Calculated properties

ε-FeSi [P213]
functional: the RPA on formation and cohesion (on r²SCAN's orbitals)
cohesive energy by the RPA: 4.63 eV per atom
formation energy by the RPA: -0.293 eV per atom
experiment: formation enthalpy = -78.6 kJ/mol (298 K, calorimetry by Jounel et al.)

ZrTi₂Ni [Cmcm, no. 63]
functional: the RPA on formation and cohesion (on r²SCAN's orbitals)
cohesive energy by the RPA: 5.03 eV per atom

CaBeSbH [P3m1, no. 156]
functional: the RPA on formation and cohesion (on r²SCAN's orbitals)
cohesive energy by the RPA: 3.11 eV per atom
formation energy by the RPA: -0.65 eV per atom

CaBeAsF [P4/nmm, no. 129]
functional: the RPA on formation and cohesion (on r²SCAN's orbitals)
cohesive energy by the RPA: 4.11 eV per atom